{"formula": "ordered Ga₀.₇₅Al₀.₂₅Sb", "sg": "R3m", "xc": "PET-OMAD-S (machine-learned potential)", "lowest Γ-point phonon frequency excluding acoustic modes (imaginary reported as negative) [cm-1]": 36.11, "αV/3 (300 K) [ppm/K]": 6.866, "α⊥c(300 K) [ppm/K]": 7.309, "linear thermal expansion coefficient parallel to the c axis at 300 K [ppm/K]": 5.980, "average Grüneisen parameter at 300 K": 0.728, "isobaric heat capacity at 300 K [J/(mol K)]": 47.36}
{"formula": "NaCl-type HfC", "case": "pressurized to 12 GPa", "xc": "PET-OMAD-S (machine-learned potential)", "αV/3 (300 K) [ppm/K]": 4.882, "average Grüneisen parameter at 300 K": 1.532, "isobaric heat capacity at 300 K [J/(mol K)]": 37.42, "S(298.15 K) [J/(mol K)]": 39.04, "experimental value": "HfC (B1, Fm-3m) at ambient pressure: heat capacity 37.4 J/(mol K); HfC (cubic, Fm-3m) at ambient pressure: standard entropy 39.5 J/(mol K) (298 K); HfC (fcc, Fm-3m) at ambient pressure: linear thermal expansion coefficient 6.59 10⁻⁶/K"}
{"formula": "Cu₂CdB₂O₆", "sg": "P2₁/c", "xc": "harmonic phonons (r2SCAN, with PBEsol's Born charges)", "upper-to-lower edge frequency ratio of the lowest phonon band gap (r2SCAN, 1 if no gap)": 1.03, "max. phonon freq. (r2SCAN) [cm-1]": 1527, "frequency of the lowest-lying optic mode at the Brillouin-zone centre (r²SCAN, imaginary taken as negative) [cm-1]": 37, "harmonic heat capacity CV at 298 K (r2SCAN) [J/(mol K)]": 184}
{"formula": "anti-Ruddlesden-Popper Ca4Sb2O", "sg": "I4/mmm", "xc": "r2SCAN+rVV10, harmonic", "upper-to-lower edge frequency ratio of the lowest phonon band gap (r2SCAN, 1 if no gap)": 1.04, "r2SCAN ZPE [meV atom⁻¹]": 32.5, "r²SCAN-calculated S_vib at 298 K [J/(mol K)]": 234.5}
{"formula": "CdS", "sg": "Cmc2₁", "xc": "PBEsol", "αV/3 (300 K) [ppm/K]": 2.980, "average Grüneisen parameter at 300 K": 0.356, "isobaric heat capacity at 300 K [J/(mol K)]": 46.32, "S(298.15 K) [J/(mol K)]": 73.04, "experimental value": "CdS (P63mc): Grüneisen parameter 0.61 (298 K), standard entropy 71.1 J/(mol K) (298 K); CdS (greenockite, P63mc): heat capacity 47.29 J/(mol K) (298 K); CdS (wurtzite, P63mc): linear thermal expansion coefficient 4 10⁻⁶/K"}
{"formula": "BeHgS₂", "sg": "P4̄m2", "xc": "PBEsol", "αV/3 (300 K) [ppm/K]": 6.662, "average Grüneisen parameter at 300 K": 0.817, "isobaric heat capacity at 300 K [J/(mol K)]": 85.60, "S(298.15 K) [J/(mol K)]": 116.28}
{"formula": "fcc Ca", "sg": "Fm3̄m", "xc": "PBE", "αV/3 (300 K) [ppm/K]": 21.05, "average Grüneisen parameter at 300 K": 1.108, "isobaric heat capacity at 300 K [J/(mol K)]": 25.69, "S(298.15 K) [J/(mol K)]": 42.81, "experimental value": "linear thermal expansion coefficient 22.3 10⁻⁶/K (298 K, CRC Handbook value), Grüneisen parameter 1.16, heat capacity 6.28 cal/(mol K) (α, 298.16 K), standard entropy 41.66 J/(mol K) (298 K)"}
{"formula": "KNa₂PO₄", "sg": "Pnma", "xc": "PET-MAD, harmonic, on a structure that the potential relaxed and DFT didn't", "MLIP ratio of the top to the bottom of the first phonon gap (1 if gapless)": 1.34, "vibrational zero-point energy calculated with a machine learning force field [meV atom⁻¹]": 69.4, "S_vib (298 K, MLIP) [J/(mol K)]": 185.6}
{"formula": "SrOs₄Sb₁₂", "sg": "Im3̄", "xc": "a learned potential, quasi-harmonic to first order, at constant pressure, on a structure that the potential relaxed and DFT didn't", "Cp at 300 K (MLIP) [J/(mol K)]": 413}
{"formula": "LiOH", "sg": "I4₁/acd", "xc": "PBEsol, harmonic, at constant volume", "constant-volume heat capacity at 298 K (PBEsol, harmonic approximation) [J/(mol K)]": 45.6, "experimental value": "LiOH (P4/nmm): heat capacity 11.9 cal/(mol K) (298 K)"}
{"formula": "Zr₂Rh", "sg": "P6₂22", "xc": "a learned potential, harmonic, at constant volume, on a structure that the potential relaxed and DFT didn't", "harmonic heat capacity at 298 K by a learned potential [J/(mol K)]": 72.3}
{"formula": "rock-salt CaTe", "sg": "Fm3̄m", "xc": "PBEsol", "αV/3 (300 K) [ppm/K]": 15.55, "average Grüneisen parameter at 300 K": 1.475, "isobaric heat capacity at 300 K [J/(mol K)]": 49.22, "S(298.15 K) [J/(mol K)]": 80.78, "experimental value": "standard entropy 80.8 J/(mol K) (298 K)"}